DFT results

Within DFT-r2SCAN, HgAu2F8 [P4/mcc, #124] is found to have a heat capacity at constant volume (50 K) of 75 J/(mol K), a heat capacity at constant volume (100 K) of 136 J/(mol K), a heat capacity at constant volume (200 K) of 202 J/(mol K), a heat capacity at constant volume (298 K) of 232 J/(mol K), a heat capacity at constant volume (600 K) of 262 J/(mol K) and a heat capacity at constant volume (1000 K) of 270 J/(mol K).
Ti2W [I4/mmm, #139] was studied in PBEsol+DMFT, where its Sommerfeld coefficient γ equals 14.619 mJ/(mol K²).
Within DFT-r2SCAN, Zr3SiC [Cmcm] is found to have an E_above_hull of 29 meV atom⁻¹, an E_coh per atom of 6.75 eV per atom, a density of states at the Fermi level of 0.52 per eV per atom, a bare linear specific-heat coefficient γ_b of 6.10 mJ/(mol K²) and a ρ_calc of 6.04 g/cm³.
Pt2Ga [Fm-3m, #225] was studied in DFT-r2SCAN, where its E_above_hull equals 14 meV atom⁻¹, its E_coh per atom equals 5.30 eV per atom, its density of states at the Fermi level equals 0.34 per eV per atom, its bare linear specific-heat coefficient γ_b equals 2.40 mJ/(mol K²), its ρ_calc equals 15.53 g/cm³ and its heat of formation with spin-orbit effects included equals -0.516 eV per atom.
Within PBEsol+DMFT, Zr2TiPt [P4/mmm, #123] is found to have a Sommerfeld coefficient γ of 9.080 mJ/(mol K²).
Experiment gives MgSO4 (Cmcm) a linear thermal expansion coefficient of 12.5 10⁻⁶/K (300 K, neutron powder diffraction). Experiment gives MgSO4 (orthorhombic) a standard entropy of 91.6 J/(mol K) (298 K). Experiment gives MgSO4 (phase not stated) a heat capacity of 23.06 cal/(mol K) (298 K). α-MgSO4 was studied in DFT-r2SCAN, where its minimum optical phonon frequency ω_min at the Γ point (imaginary modes negative) equals 156.9 1/cm, its coefficient of linear expansion at 300 K averaged over the three principal axes equals 11.98 ppm/K, its Grüneisen parameter at 300 K equals 1.114, its heat capacity C_p at 300 K equals 95.40 J/(mol K) and its entropy at 298.15 K equals 85.44 J/(mol K).
Within PBEsol+DMFT, the (010) face of Li2NiO3 [C2/m, #12] (4.2 Å slab) is found to have a Sommerfeld coefficient γ of 12.474 mJ/(mol K²).
Within r²SCAN+U, Ba2FeInO6 [Fm-3m, #225] is found to have an E_above_hull of 45 meV atom⁻¹, a density of states at the Fermi level of 0.23 per eV per atom, a bare linear specific-heat coefficient γ_b of 5.5 mJ/(mol K²) and a ρ_calc of 6.73 g/cm³.
Within PBEsol+DMFT at 600 K with a fixed double counting, ScNi5P2 [Immm, #71] is found to have a magnetic-ion PDOS normalized to the total DOS at the poorer DMFT gap edge (0 when the gap is absent or determined by a wide band) of 0.00 % and an electronic heat capacity coefficient by DMFT of 20.8 mJ/(mol K²).
Within DFT-r2SCAN, Cu4TeSeS2 [I-4] is found to have an E_above_hull of 19 meV atom⁻¹, an E_coh per atom of 3.49 eV per atom, a density of states at the Fermi level of 0.71 per eV per atom, a bare linear specific-heat coefficient γ_b of 13.36 mJ/(mol K²), a ρ_calc of 5.55 g/cm³ and a heat of formation with spin-orbit effects included of -0.205 eV per atom.
Ac3Os2O10 [C2/m, #12] was studied in DFT-r2SCAN, where its E_above_hull equals 0.0 meV atom⁻¹, its E_coh per atom equals 6.23 eV per atom, its density of states at the Fermi level equals 0.28 per eV per atom, its bare linear specific-heat coefficient γ_b equals 9.9 mJ/(mol K²), its ρ_calc equals 9.63 g/cm³ and its heat of formation with spin-orbit effects included equals -2.550 eV per atom.
Within DFT-r2SCAN, V6GaAl2 [P-1] is found to have an E_coh per atom of 4.43 eV per atom, a density of states at the Fermi level of 0.79 per eV per atom, a bare linear specific-heat coefficient γ_b of 16.65 mJ/(mol K²) and a ρ_calc of 5.71 g/cm³.
IrPdSb [P4/nmm, #129] was studied in DFT-r2SCAN, where its E_above_hull equals 100 meV atom⁻¹, its E_coh per atom equals 4.83 eV per atom, its density of states at the Fermi level equals 0.17 per eV per atom, its bare linear specific-heat coefficient γ_b equals 1.17 mJ/(mol K²), its ρ_calc equals 13.01 g/cm³ and its heat of formation with spin-orbit effects included equals -0.215 eV per atom.
Within r²SCAN+rVV10, a-SiB1.067C4.6 (2.917 g/cm3) (remark: a learned potential made the glass) is found to have a S_vib at T = 300 K of 0.808 k_B per atom and an energy of zero-point motion of 138 meV atom⁻¹.
Within DFT-r2SCAN, Sc2CoPt [Fm-3m, #225] is found to have an E_above_hull of 0.0 meV atom⁻¹, an E_coh per atom of 5.47 eV per atom, a density of states at the Fermi level of 0.31 per eV per atom, a bare linear specific-heat coefficient γ_b of 2.92 mJ/(mol K²), a ρ_calc of 8.49 g/cm³ and a heat of formation with spin-orbit effects included of -0.853 eV per atom.
Within r²SCAN+U, Li7UO6 [R3, #146] is found to have a heat capacity at constant volume (50 K) of 21 J/(mol K), a heat capacity at constant volume (100 K) of 78 J/(mol K), a heat capacity at constant volume (200 K) of 195 J/(mol K), a heat capacity at constant volume (298 K) of 259 J/(mol K), a heat capacity at constant volume (600 K) of 322 J/(mol K) and a heat capacity at constant volume (1000 K) of 339 J/(mol K).